DFT results

## 6H-silicon carbide (P6₃mc, no. 186), pH: 7
a Pourbaix diagram (r2SCAN, with tabulated energies of ions and oxides) results
Gibbs free energy relative to the stable Pourbaix phases at 1.23 V and pH 7: 6.40 eV atom⁻¹
proportion of atoms other than O and H forming aqueous or gaseous species at 1.23 V and pH 7: 100 %
volume of oxygen-bearing solid decomposition products relative to the original volume at 1.23 V and pH 7: 0.0

## BiBr₂F (Immm, no. 71)
r2SCAN with spin–orbit coupling results
spin-splitting energy ΔE (VB): 0.00 meV
valence-band spin-splitting coefficient α: 0.00 eV Å
conduction-electron spin splitting: 0.00 meV
linear spin-splitting coefficient of the conduction band: 0.00 eV Å

## hafnium triselenide (Cmcm, no. 63)
r²SCAN results
remark: doubtful: it includes the strain energy of another functional's geometry
ΔHf: -1.16 eV atom⁻¹

## Hf₂NbGa₂ (P4/mbm, no. 127), fixed Ta₂NbGa₂ cell
HSEsol results
electronic density of states near the Fermi level (within about 0.2 eV): 0.575 states/eV per atom

## yttrium borate (Cmcm, no. 63), conduction-band electrons
r2SCAN with spin–orbit coupling results
absolute Seebeck coefficient S(T = 600 K) at doping level N = 1e+18 cm⁻³: -731 uV/K
absolute Seebeck coefficient S(T = 600 K) at doping level N = 1e+19 cm⁻³: -533 uV/K
absolute Seebeck coefficient S(T = 600 K) at doping level N = 1e+20 cm⁻³: -335 uV/K
absolute Seebeck coefficient S(T = 600 K) at doping level N = 1e+21 cm⁻³: -151 uV/K

## Sc₂VInC (P4/mmm, no. 123)
r2SCAN with spin–orbit coupling results
V orbital magnetic moment (spin quantization axis along c): -0.025 μB
V orbital moment for magnetization along the a axis: -0.025 μB

## Sr₂MgAu₃In₄ (P4̄m2, no. 115)
r²SCAN results
mean Bader atomic volume of strontium: 20.5 Å3
mean Bader atomic volume of magnesium: 8.3 Å3
mean Bader atomic volume of gold: 31.5 Å3
mean Bader atomic volume of indium: 27.0 Å3

## SbSe6IF6 (P2/c)
HSE results
calculated energy band gap: 2.28 eV